Calculated properties

[DFT (r2SCAN)] SrGdCuSe2S (Cmcm): conduction-band effective mass = 0.62 m₀
[DFT (r2SCAN)] Ag2PdF5 (C2/c): bulk modulus divided by modulus of rigidity = 4.08, speed of sound (longitudinal) = 3.63 km/s, shear sound velocity = 1.56 km/s, average speed of sound = 1.76 km/s, Debye temperature θ_D = 216 K, κ_ph,min = 0.64 W/(m·K)
[DFT (r2SCAN)] Ba4IrO6 (R-3c), (10-11) surface, outermost layer O, subsurface 2 Ba, from the bulk band edges: surface ionization potential (IP) = 1.82 eV
[r2SCAN+rVV10] Tl2Ag2PuTe4 (C2/m): conduction-band effective mass = 2.60 m₀
[DFT (r2SCAN)] AgAlS2 (P3m1): in-plane (ab) electron effective mass = 0.33 m₀, electron effective mass along [001] = 0.20 m₀
[DFT (PBEsol)] orthorhombic perovskite YInO3, +1.6% biaxial strain in the (010) plane: lowest zone-center optical phonon frequency (negative if imaginary) = -66.20 1/cm, mean high-frequency relative permittivity = 4.714, orientationally averaged refractive index in the long-wavelength limit = 2.171
[r2SCAN with spin–orbit coupling] MoCo2Zn (P4/mmm): orbital moment μ_L of Co for spins parallel to the c axis = 0.073 Bohr magnetons, m_orb(Co) for M ∥ a = 0.070 Bohr magnetons
[r2SCAN+rVV10] SrCa2Zn2Si2 (R-3m): wavelength of the dip in reflectivity = 720 nm, reflectance at the dip minimum = 38 %
[r2SCAN+rVV10 with HSE06 band edges] Co2AlSi2(0001) deposited on CdO(100) (remark: this method failed a lab check: a barrier's change between two metals on one substrate): n-type Schottky barrier = -1.26 eV, p-type Schottky barrier = 2.14 eV
[r2SCAN+rVV10] HgAl2Te3S (P1): ⟨q_Bader⟩(Hg) = 0.25 e, ⟨q_Bader⟩(Al) = 2.09 e, ⟨q_Bader⟩(Te) = -1.01 e, ⟨q_Bader⟩(S) = -1.41 e
[DFT (r2SCAN)] Ag4PdF7 (P1): m(Pd) = 1.29 Bohr magnetons
[DFT (r2SCAN)] WRe4OsC3 (Cmc21): modulus of rigidity (G) = 267 GPa, E = 659 GPa
[DFT (r2SCAN)] NbVMoRu (P4mm): free-carrier plasma energy without interband screening = 4.28 eV, smallest principal Drude plasma energy ħω_p = 3.95 eV, energy of the lowest-lying plasmon = 11.07 eV, −ε_1/ε_2 at 633 nm = 0.06, solar absorptance of an opaque sample = 34 %, luminous transmittance T_lum for a 10 nm thin film = 12 %
[r2SCAN+rVV10] Tl4SiS4 (Cc): ⟨q_Bader⟩(Tl) = 0.59 e, ⟨q_Bader⟩(Si) = 2.68 e, ⟨q_Bader⟩(S) = -1.26 e
[DFT (r2SCAN)] hilgardite-type Ca2B5O9Br: V/N = 11.9 Å3/atom [experiment: volume 11.87 Å³/atom (diffraction)]
[DFT (r2SCAN)] Er2Ti3Si4 (P41212): incompressibility = 122 GPa
[r2SCAN with spin–orbit coupling] BaSr2Ti2O7 (I4/mmm), free holes: peak thermoelectric power factor per relaxation time at 300 K = 8.9 ×10¹⁰ W/(m K² s), peak thermoelectric power factor per relaxation time at 600 K = 27 ×10¹⁰ W/(m K² s), peak thermoelectric power factor per relaxation time at 900 K = 38 ×10¹⁰ W/(m K² s)
[r2SCAN+rVV10] Rb2PbSeS (P21/m): Pb–S nearest-neighbor distance = 2.55 Å, Pb–Se nearest-neighbor distance = 2.91 Å, Rb–S nearest-neighbor distance = 3.21 Å
[r2SCAN+U] AcMnO4 (I41/amd): total magnetic moment per atom = 0.00 μ_B/atom
[DFT (r2SCAN)] Ru2GaAs (P4/mmm): Ru 4d electron count per atom (filled states) = 7.4, DOS-weighted average of E − E_F over occupied Ru 4d states = -2.76 eV, Ga 4s electron count per atom (filled states) = 1.0, DOS-weighted average of E − E_F over occupied Ga 4s states = -7.88 eV, Ga 4p electron count per atom (filled states) = 2.0, DOS-weighted average of E − E_F over occupied Ga 4p states = -4.53 eV
[DFT (r2SCAN)] Cu6GaGe (P-6m2): Re(ε) at 633 nm = -3.4, imaginary part of the dielectric function at 633 nm = 15
[HISS] Zr3V2Zn (P4/mmm) (remark: not the ground state; doubtful): theoretical bandgap = 0.00 eV
[r2SCAN+DMFT at 600 K with a fixed double counting] Zr3Co2Pd2In2Sb (I-4m2), double counting: fixed, bands: r2scan, kelvin: 600: magnetic-ion contribution to the states at the poorer edge of the DMFT gap (0 if there is no gap or a wide band sets it) = 0.00 %
[DFT (r2SCAN)] BaCaScNbO6 (R3), on the lattice of BaSrScNbO6: conduction-band effective mass = 1.20 m₀